DFT results

According to r2SCAN+rVV10 with HSE06 band edges, cubic GaSb (110) deposited on tetragonal Ga$_2$AsP (112) [zincblende (110)] has a hole barrier from GaSb into Ga$_2$AsP of 0.424 eV and an electron barrier from Ga$_2$AsP into GaSb of -0.722 eV.

According to r2SCAN+D3(BJ)-ATM, AgGaGeSe$_4$ (I$\bar{4}$) has a formation enthalpy of -0.44 eV/atom.

According to r²SCAN, La2O(CN2)2 (C2/c) (at 600 K) has a κ$_{lat}$ (a axis) of 1.8 W/(m K), a lattice thermal conductivity κ$_l$ in the b direction of 1.8 W/(m K) and a lattice thermal conductivity along [001] of 2.0 W/(m K).

At the r²SCAN level, CrPd$_6$Al (Cmmm) shows an elastic constant C$_{11}$ of 212 GPa, an elastic constant C$_{12}$ of 149 GPa, an elastic constant C$_{13}$ of 160 GPa, an elastic constant C$_{22}$ of 216 GPa, an elastic constant C$_{23}$ of 143 GPa and an elastic constant C$_{33}$ of 213 GPa.

At the HISS+SOC level, TaTiN (P4/nmm) shows a volume of 12.4 Å³/atom.

At the r²SCAN level, FeAgZn$_2$ (P4/mmm) shows a bulk resistivity times mean free path along the axis where the product is largest of 12.9 ×10⁻¹⁶ Ω m².

According to r²SCAN, Ti$_2$AgZn (P4/mmm) has an electric field gradient V$_{zz}$ at Ti of 2.04 ×10²¹ V/m², an asymmetry parameter of the electric field gradient at Ti of 0.00, an abs(C$_Q$) for Ti of 12.2 MHz, a max. NQR freq. (Ti) of 2.61 MHz, an electric field gradient V$_{zz}$ at Ag of -6.31 ×10²¹ V/m² and an asymmetry parameter of the electric field gradient at Ag of 0.00.

According to r²SCAN, the (001) surface of Ba3Sn5 (Cmcm) (ending in half a plane of Ba over Sn) has a directionally averaged tensile surface stress of 0.5 N/m.

According to PBEsol, Y$_2$Ga (I4/mcm) has a density of states N(E) averaged over approximately E$_F$ ± 0.2 eV of 1.452 states/eV per atom, a G$_{VRH}$ of 16.62 GPa, an isotropic Young's modulus in the Voigt–Reuss–Hill (VRH) scheme of 45.57 GPa, a C$_{11}$ of 70.68 GPa, a C$_{12}$ of 64.55 GPa and a C$_{13}$ of 43.79 GPa.

At the r2SCAN+rVV10 level, K$_2$Zn$_2$MnTe$_4$ (C2/m) shows a mean K Bader volume of 22.4 Å³, a mean Zn Bader volume of 15.8 Å³, a mean Mn Bader volume of 14.9 Å³ and a mean Te Bader volume of 44.3 Å³.

According to r2SCAN+rVV10, CsThBr5 (C2/c) has a mean Cs Bader volume of 40.3 Å³, a mean Th Bader volume of 21.5 Å³ and a mean Br Bader volume of 41.3 Å³.

According to r²SCAN, PbAs$_2$O$_6$ (P6$_3$/mcm) has a mean Pb Bader volume of 22.2 Å³, a mean As Bader volume of 6.0 Å³ and a mean O Bader volume of 13.4 Å³.

According to r²SCAN, Mg$_6$Au$_{10}$Zn (P$\bar{3}$1m) has an Au-5d N(E$_F$) per eV per Au atom of 0.062 and a Zn-3d N(E$_F$) per eV per Zn atom of 0.006.

According to r²SCAN, Ta$_2$Nb$_3$Te$_4$ (Cm) (remark: doubtful: it relaxed to a cell whose proportions differ from the given one's by over 8%) has a volume of 23.8 Å³/atom.

According to r²SCAN, Ba$_5$B$_4$TeO$_{14}$ (P4/mnc) (at 300 K) has a phononic part of the thermal conductivity of 0.85 W/(m K), a lattice contribution to thermal conductivity in the isotopically pure limit of 0.86 W/(m K), a lattice thermal conductivity at a crystallite size of 100 nm of 0.79 W/(m K), a lattice component of thermal diffusivity of 0.42 mm²/s, a heat capacity at constant volume (C$_v$) of 2.03 MJ/(m³ K) and a heat-capacity-weighted phonon–phonon linewidth in per cent of frequency of 5.4.

According to HSE06, MnTi3Se6 (R-3) has a computed VBM–CBM gap of 0.49 eV.

At the HSE06 with spin–orbit coupling level, AlAs0.75P0.25/AlAs0.5625P0.4375 on AlAs0.75P0.25(001) shows an electron barrier from AlAs$_{0.75}$P$_{0.25}$ into AlAs$_{0.5625}$P$_{0.4375}$ of -0.098 eV, a hole barrier from AlAs$_{0.75}$P$_{0.25}$ into AlAs$_{0.5625}$P$_{0.4375}$ of 0.078 eV, a computed bandgap of AlAs$_{0.75}$P$_{0.25}$ of 1.999 eV and a computed bandgap of AlAs$_{0.5625}$P$_{0.4375}$ of 1.979 eV.

According to HSE06, SnPbGe4S2Te4 (Cm) (+3% biaxial strain in the (001) plane) has a lowest q = 0 optical phonon frequency ν$_{opt}$ (minus sign if imaginary) of 36.49 1/cm.

At the r2SCAN+U level, Cu$_2$NiPaO$_6$ (C2/c) shows an electric field gradient V$_{zz}$ at Cu of -10.6 ×10²¹ V/m², an asymmetry parameter of the electric field gradient at Cu of 0.46, an abs(C$_Q$) for Cu of 56.2 MHz, a max. NQR freq. (Cu) of 29.1 MHz, an electric field gradient V$_{zz}$ at Ni of -2.26 ×10²¹ V/m² and an asymmetry parameter of the electric field gradient at Ni of 0.03.

At the r²SCAN level, Pb$_3$Ga$_3$Ge$_2$SbO$_{14}$ (P321) (remark: without LO-TO splitting) shows a highest Γ-point phonon frequency of 838 1/cm.

According to r2SCAN+rVV10, RbTaSiS$_5$ (P$\bar{1}$) has a volume of 24.1 Å³/atom.

According to r²SCAN, Y2AlSi3 (Fmmm) has an unscreened free-carrier plasma energy ħω_p of 4.88 eV, a lowest principal unscreened plasma frequency of 4.00 eV, a position of the lowest plasmon resonance of 15.45 eV, a localised surface plasmon Q factor (−ε$_1$/ε$_2$) for 633 nm light of 0.40, a solar absorptance α$_s$ (opaque) of 36 % and a visible light transmission (VLT) through a 10 nm film of 22 %.

At the r2SCAN+U level, Rb$_2$Ni(H$_2$P$_2$O$_7$)$_2$·2H$_2$O (P$\bar{1}$) (at 300 K) shows a phonon frequency below which 50% of the heat is carried of 39 1/cm.

Experiment gives RuGa2 (Fddd) a formation enthalpy of -123 kJ/mol, or -0.425 eV per atom (by direct synthesis calorimetry). At the LDA level, RuGa$_2$ (Fddd) shows a formation enthalpy of -0.45 eV/atom.

According to r2SCAN+rVV10, cubic PbS (110) on a cubic Rb$_2$Se (110) substrate, fit 2 has a work of separation W$_{sep}$ of 0.754 J m⁻², a minimum interfacial distance of 2.84 Å and an interfacial dipole of 1.22 eV.

According to r2SCAN+U, RbAcMo$_2$O$_7$ (P4/mmm) has a magnetization M of 0.00 μB per atom.

According to PBEsol, Pd$_8$AgAu (P2/m) has a θ$_D$^el of 271.4 K.

According to r2SCAN with spin–orbit coupling, p-type carriers in CuSCN (copper(I) thiocyanate) (P6$_3$mc) has a Seebeck coefficient at 600 K and a carrier concentration of 1e+18 cm⁻³ of 651 μV/K, a Seebeck coefficient at 600 K and a carrier concentration of 1e+19 cm⁻³ of 454 μV/K, a Seebeck coefficient at 600 K and a carrier concentration of 1e+20 cm⁻³ of 261 μV/K and a Seebeck coefficient at 600 K and a carrier concentration of 1e+21 cm⁻³ of 97 μV/K.

At the r2SCAN+rVV10 level, hexagonal AlTi$_4$N$_3$ (0001) on an InSe (0001) [P6$_3$/mmc] substrate (remark: this method failed a lab check: work of separation) shows a work of separation W$_{sep}$ of 2.25 J m⁻².

According to r²SCAN, Mg(NO$_3$)$_2$ (magnesium nitrate) (Pa$\bar{3}$) has a frequency of the highest polar LO mode of 1511 1/cm.

According to r2SCAN+rVV10, Te (tellurium) (R$\bar{3}$m) has a distance between nearest tellurium atoms of 3.03 Å.

According to r2SCAN with HSE06 band edges, the $\mathrm{Se_{i}}$ defect in ordered ZnSe$_{0.8}$S$_{0.2}$ (R3m) (in the growth that favours it most) has a defect formation energy at the valence band maximum (q = +2) of 2.18 eV, a defect formation energy at the valence band maximum (q = +1) of 2.11 eV and a defect formation energy at the valence band maximum (q = -1) of 5.05 eV.